alpha-NiS [P63/mmc], +1.2% biaxial strain in the (0001) plane by DFT-PBEsol -> calculated bandgap 0.0 eV [observed: unstrained NiS (hexagonal NiAs-type, low-temperature phase, P63/mmc): band gap = 0.15 eV (single crystal, optical reflectivity)]
SrCaPb [Pnma] by DFT-HSE06 -> calculated bandgap 0.6 eV
pseudo-hollandite TlCr5Se8 by DFT-r2SCAN -> calculated bandgap 0.4 eV
Cs4BaU3O12 [Im-3] by DFT-PBEsol -> calculated bandgap 1.9 eV
orthorhombic SnF2 by DFT-HSE06 -> calculated bandgap 4.2 eV
KMgInSb2 [P3m1] by HSEsol -> calculated bandgap 0.2 eV
Hf4SbTe3 [P-6m2] by DFT (LDA) -> calculated bandgap 0.0 eV
MnRu2S6 [Pnnm] by DFT-r2SCAN -> calculated bandgap 0.8 eV
BiSbTe2Se [R3m] by DFT-HSE06 -> calculated bandgap 0.6 eV
TlAuBr2 [I4/mcm] by DFT-HSE06 -> calculated bandgap 1.9 eV
cubic antiperovskite Ca3NBi by DFT (LDA) -> calculated bandgap 0.3 eV
SiO2 [Fd-3m] by DFT-HSE06 -> calculated bandgap 7.2 eV [observed: SiO2 (phase not stated): band gap = 8.6 eV]
rock-salt PbSe by DFT-PBEsol -> calculated bandgap 0.2 eV [observed: band gap = 0.27 eV (approximate)]
CsMgTaO4 [P-1] by DFT-r2SCAN -> calculated bandgap 4.8 eV
KBa2CrTe5 [Amm2] by r²SCAN+rVV10 -> calculated bandgap 0.0 eV
Na2VSe2 [P-3m1] by r²SCAN+rVV10 -> calculated bandgap 1.5 eV
Cu2HfO4 [I41/a] by DFT-r2SCAN -> calculated bandgap 1.0 eV
MoTe2, free-standing 2D crystal by HSEsol -> calculated bandgap 0.0 eV
AgCuAl2 [P3m1] by DFT-r2SCAN -> calculated bandgap 0.0 eV
rock-salt LiCl [Fm-3m], +1.5% biaxial strain in the (110) plane by DFT-r2SCAN -> calculated bandgap 7.2 eV [observed: unstrained LiCl (rock salt, Fm-3m): band gap = 9.4 eV (mostly low-temperature values)]
RbAu(IO3)4 [P1] by DFT-HSE06 -> calculated bandgap 3.6 eV [observed: RbAu(IO3)4 (C2): band gap = 2.5 eV]
α-GeTe [R3m], under 1.5 GPa pressure by DFT (LDA) -> calculated bandgap 0.2 eV [observed: GeTe (R3m) at ambient pressure: optical gap = 0.5 eV]
Ca2MgSi2O7 [P-421m] by an optimally tuned hybrid -> calculated bandgap 8.0 eV [observed: optical gap = 7.0 eV (roughly, between 10 K and room temperature, from the excitation spectra of Eu²⁺)]
Rb2S [Pnma], (010) slab, 5.0-Å-thick slab by PBE0@PBE -> calculated bandgap 2.6 eV